Simulation summary

With DFT (PBEsol), we obtain for PtPdNi₂SiGe₃ [Pm] (uniaxial [001] strain of -1.6%) a volume of 14.2 Å³ per atom.
Calculations on CsRb₂TcO₄ [I4̄2m] with MACE-MPA-0 (machine-learned potential) yield a volume of 23.2 Å³ per atom.
With r2SCAN+rVV10, we obtain for LuMgNO [P4/mmm] a volume of 11.8 Å³ per atom.
With r2SCAN+D3(BJ), we obtain for As₄SO₇ [P1̄] a volume of 16.3 Å³ per atom.
Calculations on AsOF [P21] with r2SCAN+D3(BJ) yield a volume of 16.5 Å³ per atom.
Calculations on La₃Bi₂Te [Immm] with r2SCAN+rVV10 yield a volume of 35.5 Å³ per atom.
Calculations on B₅P₂AsSb₂ [R3m] with PET-MAD-S 1.6 (machine-learned potential) yield a volume of 14.6 Å³ per atom.
With DFT (PBEsol), we obtain for fcc Ca [Fm-3m] (-1.5% uniaxial strain along [111]) a volume of 40.2 Å³ per atom. Measurements on unstrained Ca (Fm-3m) find a volume of 43.63 Å³/atom (299 K, diffraction).
Calculations on MgHfTi [Cmcm] with r2SCAN meta-GGA yield a volume of 20.6 Å³ per atom.
With r2SCAN meta-GGA, we obtain for IrCu8 [I4/mmm] a volume of 11.8 Å³ per atom.
With r2SCAN0, we obtain for ZnSc₂O₄ [Fd3̄m] a volume of 11.7 Å³ per atom.
With OFR2, we obtain for Ti₂TaNbC₄ [P4mm] a volume of 10.7 Å³ per atom.
With r2SCAN meta-GGA, we obtain for Li3Sc5O8 [R-3m] a volume of 10.3 Å³ per atom.
Calculations on TaIr₆InB [F4̄3m] with r2SCAN meta-GGA yield a volume of 14.3 Å³ per atom.
With GFN1-xTB (tight binding), we obtain for In₂Al₂P₃As [P4̄m2] a volume of 24.0 Å³ per atom.
Calculations on AgPb₂Br₅ [C2/c] with r2SCAN+rVV10 yield a volume of 28.9 Å³ per atom. Experiment gives it a volume of 29.22 Å³/atom (diffraction).
With r2SCAN+rVV10, we obtain for LaRuGe₃ [I4mm] a volume of 19.8 Å³ per atom.
Calculations on B₆As₅Sb [Pm] ((100) biaxial strain, ε = -3%) with DFT (PBEsol) yield a volume of 13.6 Å³ per atom.
With DFT (PBEsol), we obtain for MoRh2Ga [I4/mmm] a volume of 14.0 Å³ per atom.
Calculations on K3Ho2ScO6 [C2/m] with r2SCAN meta-GGA yield a volume of 15.1 Å³ per atom.
Calculations on InGeP [P3m1] (+1.5% biaxial strain in the (0001) plane) with DFT (PBEsol) yield a volume of 25.1 Å³ per atom.
With r2SCAN meta-GGA, we obtain for Al2SiO5 [Pnnm] a volume of 10.7 Å³ per atom. Measurements on it find a volume of 10.70 Å³/atom (298 K, diffraction).
With r2SCAN+U, we obtain for LiSrPuCl₆ [P3̄1c] a volume of 28.2 Å³ per atom.
Calculations on MgLuNi₂P₂ [P3̄m1] with DFT (PBEsol) yield a volume of 14.9 Å³ per atom.
Calculations on La2CdO2 [I4/mmm] with DFT (PBEsol) yield a volume of 22.1 Å³ per atom.
With r2SCAN meta-GGA, we obtain for SrAu₄Bi [F4̄3m] a volume of 22.1 Å³ per atom.
With r2SCAN meta-GGA, we obtain for MgTi₂Ir₅B₂ [P4/mbm] a volume of 12.9 Å³ per atom.
With r2SCAN+rVV10, we obtain for Ba₂PdO₃ [Immm] a volume of 17.2 Å³ per atom. As measured, it has a volume of 17.39 Å³/atom (diffraction).
With PET-OMat-S (machine-learned potential), we obtain for AlSi [P2₁/m] a volume of 16.7 Å³ per atom.
Calculations on TaPtAl₂ [Cmmm] with r2SCAN meta-GGA yield a volume of 15.5 Å³ per atom.
Calculations on CaFeSb2 [P4/nmm] with PET-OMat-S (machine-learned potential) yield a volume of 23.7 Å³ per atom.
With r2SCAN meta-GGA, we obtain for CdRuF6 [R-3] (remark: doubtful: two programs disagree under PBEsol) a volume of 13.9 Å³ per atom.